DFT results

## K2Se2 (potassium diselenide) [P-62m, hexagonal], conduction electrons
r2SCAN with spin–orbit coupling results
remark: The undoped crystal's own electrons and holes change the coefficient by 10 μV/K or more up to 10¹⁸ per cm³ at 900 K, and the second set's often at heavier doping and lower temperature too. Those values hang on the gap, and on giving electrons and holes the same relaxation time. r2SCAN usually makes a gap too narrow. HSE06 gives these bands a gap of 1.54 eV
Seebeck coefficient at 900 K (doping 1e+18 per cm³): -588 μV/K
Seebeck coefficient at 900 K (doping 1e+19 per cm³): -497 μV/K
Seebeck coefficient at 900 K (doping 1e+20 per cm³): -306 μV/K
Seebeck coefficient at 900 K (doping 1e+21 per cm³): -129 μV/K

## B7N6As [R3m, rhombohedral]
DFT (r2SCAN) results
lowest optical phonon at the zone centre (negative if imaginary): 79.87 cm⁻¹

## AgScSe2 [P-3m1, trigonal]
HSE06 with spin–orbit coupling results
undoped Seebeck coefficient (a, 900 K): 145 μV/K
undoped Seebeck coefficient (c, 900 K): 401 μV/K

## Ba5(BO3)3F [Pnma, orthorhombic]
hybrid DFT (HSE06) results
calculated band gap: 5.68 eV
expt.: optical gap 5.3 eV (orthorhombic, Sr5(BO3)3F type, single crystal, 300 K, optical absorption)

## Hf5TiC6 [P-3m1, trigonal], (01-14)-oriented surface
RPBE results
adsorption energy of N by RPBE: -0.18 eV

## Ca3Cu2Zn2As4 [P-3m1, trigonal], at 300 K
DFT (r2SCAN) results
median free path (heat carriers): 26 nm
median speed (heat carriers): 2.5 km/s
median lifetime (heat carriers): 10 ps

## Ca2PtGe3 [Cm, monoclinic]
DFT (r2SCAN) results
plasma frequency: 2.93 eV
rms Fermi velocity: 5.25 ×10⁵ m/s
resistivity times mean free path: 31.8 ×10⁻¹⁶ Ω m²
lowest plasma frequency: 2.06 eV
highest plasma frequency: 3.53 eV
resistivity times mean free path along best axis: 21.5 ×10⁻¹⁶ Ω m²

## Ti4Rh3 [R-3], neutral Rh vacancy, 28-atom cell
DFT (r2SCAN) results
density of states within about 0.4 eV of the Fermi level: 0.946 states/eV per atom

## Zr2Mo [C2/m, monoclinic]
DFT (r2SCAN) results
site moments (Zr): 0.20 μB
site moments (Mo): -0.04 μB

## Ba6ThO8 [Fm-3m, cubic]
DFT (r2SCAN) results
energy above hull: 32 meV/atom
cohesive energy: 5.75 eV/atom
density: 5.93 g/cm³
formation energy with spin-orbit coupling: -3.027 eV/atom

## Y2Co3P4 [P-4m2]
DFT (r2SCAN) results
unscreened plasma energy of free electrons: 3.23 eV
least unscreened plasma energy over polarisations: 3.12 eV
lowest plasmon: 18.87 eV
sunlight absorbed by an opaque piece: 50 %
daylight through a 10 nm film: 32 %
width of hyperbolic range: 0.00 eV

## PdPtNi2Ge2 [P4mm, tetragonal], Cu on the Pd site (Cu(Pd)), 1 in 4
hybrid DFT (HSE06) results
density of states within about 0.4 eV of the Fermi level: 0.222 states/eV per atom